{"compound": "SnSi3", "space_group": "P3m1", "method": "GFN1-xTB (tight binding)", "lowest optical phonon at the zone centre (negative if imaginary) [cm⁻¹]": 30.20}
{"compound": "CaAg4P2", "space_group": "P42/mnm", "method": "DFT-HSE06", "density of states within about 0.4 eV of the Fermi level [states/eV per atom]": 0.099}
{"compound": "LaYAg", "space_group": "Cmcm", "method": "DFT-r2SCAN", "mean Bader charge (La) [e]": 1.11, "mean Bader charge (Y) [e]": 0.55, "mean Bader charge (Ag) [e]": -1.66}
{"compound": "open-framework elemental silicon (Si24)", "method": "SCAN+rVV10", "volume [Å³/atom]": 21.4, "expt.": "Si (Fd-3m): volume 20.02 Å³/atom (300 K, diffraction)"}
{"compound": "hexagonal MoN(11-20) contact on rhombohedral MgB9N(0001)", "method": "r2SCAN+rVV10 with HSE06 band edges", "remark": "this method failed a lab check: a barrier's change between two metals on one substrate", "electron barrier [eV]": 1.38, "hole barrier [eV]": 0.98}
{"compound": "Fe0.61Ti0.1B0.29 glass", "method": "DFT-r2SCAN", "remark": "a learned potential made the glass", "harmonic heat capacity (500 K) [J/(g K)]": 0.550, "harmonic heat capacity (600 K) [J/(g K)]": 0.562}
{"compound": "CaV2S4", "space_group": "Pnma", "method": "DFT-r2SCAN", "volume [Å³/atom]": 18.3}
{"compound": "V12MnSi3", "space_group": "Pmmm", "method": "DFT-r2SCAN", "field gradient Vzz (Mn) [×10²¹ V/m²]": -0.33, "field gradient's asymmetry (Mn)": 0.43, "quadrupole coupling size (Mn) [MHz]": 2.65, "highest NQR line (Mn) [MHz]": 0.768}
{"compound": "La3Ir2Cu2Si4", "space_group": "Immm", "method": "DFT-r2SCAN", "shear modulus [GPa]": 72.4, "Young's modulus [GPa]": 181, "Poisson ratio": 0.25, "density [g/cm³]": 8.09, "hydrostatic bulk modulus [GPa]": 120, "universal anisotropy index": 0.11}
{"compound": "CaFe3Si2", "space_group": "P6/mmm", "method": "DFT-r2SCAN", "field gradient Vzz (Ca) [×10²¹ V/m²]": 0.81, "field gradient's asymmetry (Ca)": 0.00, "quadrupole coupling size (Ca) [MHz]": 0.804, "highest NQR line (Ca) [MHz]": 0.172, "field gradient Vzz (Fe) [×10²¹ V/m²]": -3.19, "field gradient's asymmetry (Fe)": 0.87}
{"compound": "BaPtV2O8", "space_group": "P-3", "method": "DFT-r2SCAN", "quadrupole coupling size (V) [MHz]": 1.26, "highest NQR line (V) [MHz]": 0.271}
{"compound": "Cu2CdSiS4(100) slab", "space_group": "I-42m", "system": "slab thickness = 8.1 Å", "method": "DFT-HSE06", "surface energy [J/m2]": 0.85}